Calculated properties

| Formula | Space group | Case | Method | Atomic volume [Å^3/atom] | experiment |
|---|---|---|---|---|---|
| monoclinic Sc6P2OS3 | C2/m | - | DFT (r2SCAN) | 17 | - |
| tetragonal lead metastannate | I4/mcm | +1.5% biaxial strain in the (001) plane | DFT-PBEsol | 14 | unstrained PbSnO3 (Fd-3m): volume = 15.39 Å³/atom (diffraction) |
| orthorhombic SmWN3 | Pna21 | - | hybrid DFT (HSE06) | 12 | - |
| Lu8Al4C9 | P2/m | - | DFT (r2SCAN) | 15 | - |
| Mg2Rh4Ga3 | C2/m | - | DFT (r2SCAN) | 15 | - |
| monoclinic C5H5ClIN | P21/m | - | rVV10 | 14 | volume = 14.63 Å³/atom (295 K, diffraction) |
| Ir3Te4Se2 | C2/m | - | DFT (r2SCAN) | 23 | - |
| tetragonal Ir5BeGa4 | P4/mmm | - | DFT (r2SCAN) | 13 | - |
| tetragonal Mg2PdIn | P4/mmm | - | DFT (r2SCAN) | 19 | - |
| MgCd4S5 | I-4m2 | - | DFT-PBEsol | 24 | - |
| monoclinic fluorobenzoic acid | P21 | - | HSE06+D3 | 10 | - |
| trigonal NaLi3Bi2 | P-3m1 | - | optB86b-vdW | 25 | - |
| monoclinic Sn3PbO8 | Pm | +1% biaxial strain in the (001) plane | MACE-MPA-0 (machine-learned potential) | 13 | - |
| tetragonal NbVCo2 | P4/mmm | - | DFT (r2SCAN) | 13 | - |
| tetragonal MoCu3 | P4/mmm | - | BEEF-vdW | 13 | - |
| orthorhombic Al2NP | Pmn21 | - | sX-LDA | 14 | - |